DFT results

- triclinic ordered CoPTe₀.₆₂₅Se₀.₃₇₅ (#1), (001) in-plane biaxial strain of -3%: HSE06 hybrid DFT cell volume per atom 15.1 A^3/atom
- triclinic Fe₄Ni₇Zn (#2): r2SCAN meta-GGA cell volume per atom 11.2 A^3/atom
- alpha-Bi₂O₅Se (#39), (100) in-plane biaxial strain of +0.8%: PET-OMat-S+D3(BJ) (machine-learned potential) cell volume per atom 16.2 A^3/atom [measured: unstrained Bi2O5Se (Aem2): volume 15.91 Å³/atom (293 K, diffraction)]
- cubic CaLaMg₂ (#225): BLYP cell volume per atom 32.1 A^3/atom